Calculated properties

Task: estimate the r2SCAN result for Zr–W–Si glass (67 at.% Zr, 21 at.% W and 12 at.% Si) (remark: a learned potential made the glass).
Answer: Kubo-Greenwood resistivity at 300 K 160 μΩ cm

Q: What does SOGGA give for Ti2Co3Ir3 (space group #166) (2:2 superlattice)?
A: The volume is 12.7 Å³/atom.

Task: estimate the PET-OMat-S (machine-learned potential) result for D1a Ni4W.
Answer: energy of formation -0.11 eV/atom

Q: What does r2SCAN give for L12 La3In (space group Pm-3m)?
A: The permittivity at 633 nm (ε1) is -12 and the permittivity at 633 nm (ε2) is 25.

Task: estimate the r²SCAN+rVV10 result for Pm-3m TbHg(110) on Pm-3m Sc3InN(100), fit 4.
Answer: work of separation 2.06 J/m², shortest distance across 2.43 Å and contact potential 0.339 eV

Task: estimate the r2SCAN result for LiNiAl2 (space group #225).
Answer: electron-phonon coupling constant λ 0.230 and electrons' mean free path at 300 K 21.84 nm

Q: What does r2SCAN give for LaSnF7 (space group P21/c)?
A: The energy above hull is 0.0 meV/atom, the cohesive energy is 5.00 eV/atom, the density is 4.39 g/cm³ and the formation energy with spin-orbit coupling is -3.515 eV/atom.

Q: What does r²SCAN+rVV10 shifted to the HSE06 gap give for C2H5N5 (space group #14)?
A: The refractive index at 589 nm (at 5° from c) is 1.54, the refractive index at 589 nm (nearly perpendicular to the bc plane) is 1.82 and the refractive index at 589 nm (along b) is 1.87.

Task: estimate the r2SCAN result for Ca2PaH8 (space group #71).
Answer: nearest neighbours (H–H) 2.14 Å, nearest neighbours (Pa–H) 2.25 Å and nearest neighbours (Ca–H) 2.26 Å

Task: estimate the r2SCAN result for BiBO3 (space group #160).
Answer: quadrupole coupling size (B) 3.16 MHz, highest NQR line (B) 1.58 MHz, field gradient Vzz (O) 7.02 ×10²¹ V/m², field gradient's asymmetry (O) 0.90, quadrupole coupling size (O) 4.35 MHz and highest NQR line (O) 1.17 MHz

Task: estimate the r²SCAN+rVV10 result for K4La3NpSe8 (space group #166).
Answer: isochoric specific heat at 298 K 0.269 J/(g K)

Q: What does r2SCAN give for CoPt5P (space group P4/mmm)?
A: The field gradient Vzz (Co) is 1.60 ×10²¹ V/m², the field gradient's asymmetry (Co) is 0.03, the quadrupole coupling size (Co) is 16.3 MHz, the highest NQR line (Co) is 3.48 MHz, the field gradient Vzz (P) is 1.40 ×10²¹ V/m² and the field gradient's asymmetry (P) is 0.00.

Q: What does r²SCAN+rVV10 give for β-In(IO3)3?
A: The distance to the next valence band is 0.00 eV.

Q: What does r²SCAN+rVV10 give for NaTlIn2Cl4 (space group #10)?
A: The mean Bader charge (Na) is 0.89 e, the mean Bader charge (Tl) is 0.70 e, the mean Bader charge (In) is 0.78 e and the mean Bader charge (Cl) is -0.79 e.

Q: What does r²SCAN+U+rVV10 give for Li2Ni4O5 (space group #186)?
A: The volume is 8.7 Å³/atom.

Task: estimate the r2SCAN result for V6MoIr (space group #38).
Answer: wavelength (dip in reflectance) 460 nm and reflectance (dip in reflectance) 55 %

Q: What does r²SCAN with spin–orbit coupling give for VNiIr2 (space group #123)?
A: The orbital moments (spins along c, V) is -0.005 μB.

Q: What does HSE06+BSE give for YSI (space group #59)?
A: The binding energy of the lowest direct exciton is 0.549 eV and the refractive index at 589 nm with excitons is 2.438.

Task: estimate the r²SCAN+rVV10 result for the trigonal BaMg2As2(10-11)/orthorhombic BeSiN2(100) interface.
Answer: work of separation 1.33 J/m², shortest distance across 1.98 Å and interface dipole -1.56 eV

Task: estimate the r²SCAN+rVV10 result for KAs4O6Br (space group P6/mmm) (at 300 K).
Answer: median free path (heat carriers) 4.9 nm, median speed (heat carriers) 4.0 km/s and median lifetime (heat carriers) 1.5 ps

Q: What does r2SCAN give for VFe5 (space group #123)?
A: The bulk modulus is 156 GPa.

Task: estimate the r²SCAN+rVV10 result for the (10-1) surface of UO2(SeO3) (space group P21/m) (ending in Se (out of O2Se) over 2 O, 2 O (out of O2Se) and O).
Answer: tensile surface stress averaged over directions 0.4 N/m

Q: What does r2SCAN give for perovskite KMgF3?
A: The elastic constant (C11) is 149 GPa, the elastic constant (C12) is 42.5 GPa and the elastic constant (C44) is 50.3 GPa.
In the lab, it shows a C11 of 138 GPa, a C12 of 44.1 GPa (298 K, ultrasonic pulse superposition) and a C44 of 49.83 GPa.

Task: estimate the a test of r²SCAN+U's magnetic order (no splitting calculated) result for ZnMo2O4 (space group #227) (remark: not an altermagnet).
Answer: mean altermagnetic splitting in HSE06 0.000 eV

Q: What does vdW-DF2 give for Ca2NH (space group #164)?
A: The lowest optical phonon at the zone centre (negative if imaginary) is -150.7 cm⁻¹.

Task: estimate the r2SCAN result for YMgAuZn (space group #216).
Answer: colour CIELAB (L*) 72, colour CIELAB (a*) 11, colour CIELAB (b*) -5 and colour CIELAB (C*) 12

Q: What does r2SCAN give for Ho5NiPb3 (space group #193)?
A: The interband ε2 (3 eV) is 12 and the interband ε2 (5 eV) is 9.7.

Task: estimate the r2SCAN result for a (100) slab of sinoite (Si2ON2) (terminated by a half layer of O over Si).
Answer: filled surface states above valence top 1.90 eV, empty surface states below conduction bottom 1.09 eV and tensile surface stress averaged over directions -1.8 N/m

Q: What does r2SCAN give for Ba7Sr2 (space group P-62m)?
A: The volume is 64.2 Å³/atom.

Task: estimate the r2SCAN result for SrIrPd2Al4 (space group R-3m).
Answer: states at the Fermi level per eV per atom of its element (Sr 4d) 0.60, states at the Fermi level per eV per atom of its element (Ir 5d) 0.58, states at the Fermi level per eV per atom of its element (Pd 4d) 0.24 and states at the Fermi level per eV per atom of its element (Al 3p) 0.36

Task: estimate the r²SCAN with spin–orbit coupling result for CrBr2Cl (space group C2/m).
Answer: orbital moments (spins along b, Br) 0.004 μB

Q: What does r²SCAN+U shifted to the HSE06 gap give for CaMn3O(PO4)3 (space group #11)?
A: The refractive index at 589 nm (at 21° from a) is 1.81, the refractive index at 589 nm (along b) is 2.04 and the refractive index at 589 nm (at 29° from c) is 2.06.